| Compound | Space group | Case | Method | Remark | Result | measured |
|---|---|---|---|---|---|---|
| trigonal Cr1 O6 Tb1 Te1 | P-31c | - | r2SCAN+U | 4f levels left out | energy above hull 0.0 meV/atom; density 6.48 g/cm³; net moment without 4f moments 0.00 μB per formula unit; formation energy with spin-orbit coupling -2.404 eV/atom | - |
| C40 CrSi2 | P6222 | holes | HSE06 with spin–orbit coupling | - | Seebeck coefficient at 300 K (doping 1e+18 per cm³) 622 μV/K; Seebeck coefficient at 300 K (doping 1e+19 per cm³) 424 μV/K; Seebeck coefficient at 300 K (doping 1e+20 per cm³) 232 μV/K; Seebeck coefficient at 300 K (doping 1e+21 per cm³) 87 μV/K | - |
| triclinic Ga3 In1 O6 | P-1 | V_In center | r2SCAN with HSE06 band edges | - | unpaired electrons (charge -2) 1; unpaired electrons (charge -3) 0.00 | - |
| RbFeF4 | Pbcm | - | r2SCAN+U | - | Neel temperature 139 K; mean field temperature 304 K; Curie Weiss temperature -310 K; magnon bandwidth 31 meV; fastest magnon speed 14 km/s; slowest magnon speed 1.7 km/s | RbFeF4 (phase not stated): Néel temperature 133 K (single crystal, Mössbauer spectroscopy) |
| BaUO4 | Pbcm | - | PBEsol | - | formation energy -3.23 eV per atom | formation enthalpy -1993.8 kJ/mol, or -3.4441 eV/atom (298.15 K, solution calorimetry) |
| orthorhombic Fe1 Ta1 Te4 | Pmn2_1 | - | HSE06 | - | calculated band gap 0.00 eV | - |
| trigonal S6 Sn1 Zr2 | P-3m1 | - | r2SCAN+rVV10 | - | formation energy -1.44 eV per atom | - |
| film of P4_2/nmc HfO2(100) on R-3 MgTiO3(10-14) | - | - | r2SCAN+rVV10 with HSE06 band edges | - | valence offset (film less substrate) 0.748 eV; conduction offset (film less substrate) 1.79 eV | - |
| rhombohedral Bi3 Na3 Pa1 Te8 | R-3m | - | r2SCAN+rVV10 | - | energy above hull 25 meV/atom; cohesive energy 3.23 eV/atom; density 6.30 g/cm³; formation energy with spin-orbit coupling -0.650 eV/atom | - |
| monoclinic Al1 La6 Se5 | C2/m | - | r2SCAN+rVV10 | - | plasma frequency 3.35 eV; rms Fermi velocity 5.27 ×10⁵ m/s; resistivity times mean free path 23.8 ×10⁻¹⁶ Ω m²; lowest plasma frequency 3.20 eV; highest plasma frequency 3.54 eV; resistivity times mean free path along best axis 21.8 ×10⁻¹⁶ Ω m² | - |
| orthorhombic Cu2 O3 Sr1 | Cmmm | - | r²SCAN | - | percent change of axes for 1 percent of volume (a) 0.18; percent change of axes for 1 percent of volume (b) 0.11; percent change of axes for 1 percent of volume (c) 0.71 | - |
| SnGeSi4 | Cm | - | r²SCAN | - | lowest optical phonon at the zone centre (negative if imaginary) 88.25 cm⁻¹; mean lattice thermal conductivity at 300 K 34.99 W/(m K); mean lattice thermal conductivity at 300 K with a single isotope of each element 38.67 W/(m K) | - |
| tetragonal Al1 Cr1 Cu1 | P4/nmm | - | r²SCAN | metallic, and in good metals electrons carry most of the heat | bulk over shear modulus 1.29; longitudinal sound speed 5.98 km/s; transverse sound speed 3.69 km/s; mean sound speed 4.07 km/s; Debye temperature 519 K; minimum lattice thermal conductivity 1.4 W/(m K) | - |
| CdCrO4 | Cmcm | holes | r2SCAN with spin–orbit coupling | - | Seebeck coefficient at 900 K (doping 1e+18 per cm³) 766 μV/K; Seebeck coefficient at 900 K (doping 1e+19 per cm³) 568 μV/K; Seebeck coefficient at 900 K (doping 1e+20 per cm³) 373 μV/K; Seebeck coefficient at 900 K (doping 1e+21 per cm³) 200 μV/K | - |
| FeAsO4 | Cmmm | - | HSE06 | - | formation energy -1.40 eV per atom | FeAsO4 (P21/c): formation enthalpy -899 kJ/mol (298.15 K, calorimetry) |
| trigonal K2 Mn1 O8 Sr1 V2 | P-3m1 | - | PET-OMat-S (machine-learned potential) | - | elastic constant C44 21.53 GPa; Poisson's ratio (Hill average) 0.306; longitudinal speed of sound in a polycrystal 5.263 km/s; transverse speed of sound in a polycrystal 2.783 km/s; elastic Debye temperature 375.3 K | - |
| tetragonal Ir1 Pt4 | I4/m | +2% strain along the [110] axis, no transverse cell relaxation | r²SCAN | - | lowest optical phonon at the zone centre (negative if imaginary) 85.42 cm⁻¹ | - |
| tetragonal Al4 Sr1 | I4/mmm | (101) surface plane, top layer half a plane of Sr, then Al | r²SCAN | - | outer atoms move out from slab middle (Sr) -0.28 Å | - |
| CsTaBr3 | P63/mmc | - | r²SCAN | - | calculated band gap 0.00 eV | - |
| triclinic Co1 Lu2 O14 S2 Te2 | P-1 | at a temperature of 600 K | r2SCAN+U | - | lattice thermal conductivity 1.2 W/(m K); isotopically pure lattice thermal conductivity 1.2 W/(m K); lattice thermal conductivity in 100 nm grains 1.1 W/(m K); lattice thermal diffusivity 0.47 mm²/s; isochoric heat capacity 2.59 MJ/(m³ K); heat capacity weighted anharmonic linewidth percent of frequency 6.7 | - |
| rhombohedral Ba3 O6 Rh1 Sc1 | R-3c | at a temperature of 600 K | r²SCAN | - | cubic forces at classical thermal displacements percent of harmonic 21; four phonon percent of heat carrying phonons scattering 8; tunnelling percent of conductivity 15 | - |
| orthorhombic Au2 Ca5 Ge2 | Cmce | - | r²SCAN | - | field gradient Vzz (Ge) 9.43 ×10²¹ V/m²; field gradient's asymmetry (Ge) 0.69; quadrupole coupling size (Ge) 44.7 MHz; highest NQR line (Ge) 7.15 MHz | - |
| Sc2PtCu | Fm-3m | - | r²SCAN | - | states at Fermi level with spin-orbit coupling 0.58 per eV per atom; cohesive energy with spin-orbit coupling 5.10 eV/atom | - |
| PbS2O3 | Pbca | - | r2SCAN+rVV10 | - | energy above hull 81 meV/atom; cohesive energy 4.17 eV/atom; density 5.39 g/cm³; formation energy with spin-orbit coupling -1.150 eV/atom | density 5.18 g/cm³, formation enthalpy -150.1 kcal/mol (298 K) |